First-principles data

Q: What does r²SCAN give for Cu6Zn3As4S12 (R3)?
A: The elastic constant (C15) is 7.4 GPa.

Q: What does GGA-PBEsol give for the (100) surface of YRhAu2 (I-4m2) (8.3 Å film)?
A: The work function is 3.8 eV.

Task: estimate the r²SCAN result for MgIrB (P6222).
Answer: states at the Fermi level per eV per atom of its element (Ir 5d) 0.29 and states at the Fermi level per eV per atom of its element (B 2p) 0.26

Q: What does r2SCAN+rVV10 give for Na(110) deposited on B-ended YB2(0001)?
A: The work of separation is 2.27 J/m², the work of adhesion (at most twice the metal's surface energy) is 0.53 J/m², the contact angle is 0 degrees and the spacing is 1.92 Å.

Q: What does r²SCAN give for chalcopyrite CuInS2 (I-42d) (+1% biaxial strain in the (001) plane)?
A: The volume is 21 Å³ per atom.
Experiment gives unstrained CuInS2 (I-42d) a volume of 21.20 Å³/atom (diffraction).

Q: What does r2SCAN+rVV10 give for rhombohedral GeTe(11-20) covered by DyH2(110) (remark: this method failed a lab check: work of separation)?
A: The work of separation is 1.43 J/m².

Task: estimate the r²SCAN result for the (10-12) surface of Zr2PbN (P63/mmc).
Answer: surface energy 1.3 J/m²

Q: What does r²SCAN give for Y6SnSe3S2 (C2/m)?
A: The states at Fermi level with spin-orbit coupling is 0.33 per eV per atom.

Task: estimate the r2SCAN+rVV10 result for AlOCl (No. 29).
Answer: shear modulus 19.0 GPa, Young's modulus 45.9 GPa, Poisson ratio 0.21, density 2.37 g/cm³, hydrostatic bulk modulus 21.2 GPa and universal anisotropy index 4.7
In experiments on AlOCl (Pmmn), the density is 2.6 g/cm³ (powder, X-ray density, X-ray diffraction).

Q: What does r²SCAN give for PaO(AsO4) (No. 15)?
A: The elastic constant (C46) is 2.9 GPa.

Task: estimate the r²SCAN result for Ta5FeRu6 (Immm).
Answer: magnetic moment 0.0 μB per atom

Q: What does r²SCAN give for Sr5Ag2Au (No. 140)?
A: The formation energy is -0.3 eV per atom.